Simulation summary

## 1T-NbTe2 (P-3m1)
r²SCAN+rVV10 results
Nb-4d N(E_F) per eV per Nb atom: 1.16
Te-5s N(E_F) per eV per Te atom: 0.013
Te-5p N(E_F) per eV per Te atom: 0.24

## Nb-Ir-Ti-Al compound NbIrTiAl (F-43m), using the NbIrCuAl cell parameters
MN15-L results
total magnetic moment per atom: 0.7 Bohr magnetons per atom

## Sb2SnSe5 (P1), -1.6% biaxial strain parallel to (001)
SCAN+rVV10 results
atomic volume: 33 Å³ per atom

## vanadium gallium carbide (V8GaC4) (C2/m)
r²SCAN results
shear elastic modulus: 88 GPa
E: 233 GPa

## CsCuMnBr6 (P1)
r²SCAN+U+rVV10 results
Cu atomic magnetic moment μ(Cu): -0.44 μB
Mn atomic magnetic moment μ(Mn): 3.96 μB

## cesium nickel bromide (Cs2NiBr5) (I4mm)
r²SCAN+U+rVV10 results
depth of the other spin channel's band edge below the valence band maximum: 0.03 eV
absolute difference between majority- and minority-spin CBM energies: 1.53 eV

## Sr2YLuAg2Se6 (Cm)
AM05 results
remark: doubtful: it includes the strain energy of another functional's geometry
enthalpy of formation: -1.5 eV atom⁻¹

## yttrium gold oxide (YAuO2) (P63/mmc)
mBJ results
remark: doubtful
hole effective mass (harmonic mean over directions): 0.845 mₑ

## Pb4Sn3S6Se (Cm), +2% uniaxial strain along [010]
HSE06 results
calculated energy band gap: 0.5 eV

## hafnium titanium nitride (Hf4TiN5) (I4/m), (001) slab
r²SCAN results
surface energy: 1.6 J/m2

## SrZnAsF (P4/nmm), (101) slab, outermost layer Sr, subsurface ZnF
r²SCAN results
azimuthally averaged tensile surface stress: 0.2 N/m

## B5P2AsSb2 (C2)
PBEsol results
atomic volume: 14 Å³ per atom

## TiP2S6(110)/hexagonal CdSe(10-10) junction
r²SCAN+rVV10 with HSE06 band edges results
hole barrier from TiP2S6 into CdSe: -0.611 eV
electron barrier from CdSe into TiP2S6: 0.258 eV

## SrGeSe2 (Pnma), carriers: electrons
HSE06 results
m_e* (HSE06, lightest direction): 0.21 mₑ
HSE06 conduction-band effective mass in the heavy-mass direction: 1.05 mₑ
assured conduction-band density of states effective mass at the HSE06 level: 0.83 mₑ
HSE06 Fermi surface complexity factor for electrons: 2.6
assured N_v*K* for electrons (HSE06): 2.6
HSE06 minimum direct CB1–CB2 splitting near the CBM: 0.06 eV

## Fe-Co compound FeCo (Fd-3m)
r²SCAN results
bulk modulus K: 198 GPa
experiment: FeCo (Pm-3m): bulk modulus = 188 GPa (300 K)

## yttrium gold zinc silicide (Y3Au2Zn2Si4) (Immm)
r²SCAN results
Y-4d N(E_F) per eV per Y atom: 0.79
Au-5d N(E_F) per eV per Au atom: 0.10
Zn-3d N(E_F) per eV per Zn atom: 0.015
Si-3p N(E_F) per eV per Si atom: 0.20